{"compound": "Cs₆OTe₂", "space_group": "Fm3̄m, cubic", "method": "r²SCAN+rVV10", "mean atomic volume [Å³/atom]": 41.1}
{"compound": "KBiO₂", "space_group": "C2/c, monoclinic", "method": "DFT (PBEsol)", "mean atomic volume [Å³/atom]": 18.8, "experiment": "volume = 18.92 Å³/atom (diffraction)"}